We ran r2SCAN meta-GGA on La2CoPd3As4 (P-4m2) and found that its magnetic moment is 0.00 μB per atom. When Nd vacancy in NdMoO4Br (P-1) (site 2i at 0.14 0.13 0.73) is calculated with r2SCAN with HSE06 band edges, the emission FWHM at room temperature for hole capture in charge state -3 is 0.56 eV. When Cu3Au2 (C2/m) is calculated with r2SCAN meta-GGA, the average imaginary part of the interband relative permittivity (800–2500 nm) is 19. When Ba3Sr3As4P2 (P-62m) is calculated with r2SCAN+rVV10 (remark: without LO-TO splitting), the maximum zone-center phonon frequency (no LO-TO splitting) is 362 cm-1. When a Bi_Mn center in LaMn2SiN (Cmcm) (1 out of 12) is calculated with PBEsol+DMFT (remark: not the ground state), the highest long-lived on-site d-electron moment in the paramagnetic (PM) phase is 2.798 μB and the largest unscreened (instantaneous) d-shell local moment is 3.177 μB. When Ca2IrPt3Sn4 (P-4m2) is calculated with r2SCAN meta-GGA, the average volume of calcium atoms by Bader partitioning is 14.5 Å3, the average volume of iridium atoms by Bader partitioning is 24.9 Å3, the average volume of platinum atoms by Bader partitioning is 27.2 Å3 and the average volume of tin atoms by Bader partitioning is 20.5 Å3. We ran r2SCAN+SOC on Hf2SnC (R3m) and found that its DOS within ~0.2 eV of EF is 0.329 states/eV per atom and its ⟨vF⟩ is 6.717 10⁵ m/s. When K2TlYO4 (P2/m) is calculated with r2SCAN shifted to the HSE06 gap, the refractive index in the long-wavelength limit is 1.97, the electronic part of the relative permittivity (εel) is 3.90, the refractive index at 589 nm is 2.05, the long-wavelength birefringence is 0.121, the double refraction for 589 nm light is 0.148 and the Abbe value is 14. We ran r2SCAN meta-GGA on a dilute Ba dopant in ThCr2Si2-type SrCo2Si2 (remark: it replaces Sr; with a chemical potential of -0.36 eV for the replaced atom) and found that its solution energy E_sol (elemental solute reference) is 0.20 eV. We ran r2SCAN meta-GGA on the (110) surface of ZnBe(CN2)2 (I212121) and found that its surface energy per unit area is 0.39 J m⁻². We ran r2SCAN meta-GGA on lead hexafluorozirconate (Cmme) and found that its Zr–F nearest-neighbor distance is 2.04 angstrom and its Pb–F nearest-neighbor distance is 2.45 angstrom. When Y3AuZn2 (P4/mmm) is calculated with r2SCAN meta-GGA, the density of states at the Fermi level is 0.71 per eV per atom. We ran r2SCAN meta-GGA on Ge3N4 (P31c) (remark: signs depend on the cell's orientation) and found that its piezoelectric constant e11 is -0.05 C/m2, its piezoelectric constant e15 is -0.04 C/m2, its piezoelectric constant e31 is 0.02 C/m2 and its piezoelectric constant e33 is 0.16 C/m2. Measurements on ZrO2 (P21/c) find a = 5.145, b = 5.208 Å (monoclinic (baddeleyite), on the paper's own axes). When monoclinic zirconium oxide (P21/c) is calculated with rev-vdW-DF2, the a-axis lattice constant is 5.150 angstrom, the length of lattice vector b is 5.244 angstrom, the lattice parameter c is 5.319 angstrom and the ∠(a, c) is 99.34 degrees. When GeSiAs2 (Cm) (carriers: electrons) is calculated with HSE06 hybrid DFT, the HSE06 electron effective mass along the lightest direction is 0.11 mₑ, the maximum eigenvalue of the electron effective mass tensor at the HSE06 level is 6.67 mₑ, the assured m*_DOS,e (HSE06) is 0.82 mₑ, the n-type Fermi surface complexity factor Nv*K* from HSE06 is 4.5, the assured Fermi surface complexity factor for electrons from HSE06 is 4.5 and the minimum vertical separation between the two lowest conduction bands near the CBM (HSE06) is 0.63 eV. We ran r2SCAN and PBEsol+U on CoInTiS3 (P21/m) and found that its ε(0) is 31.8.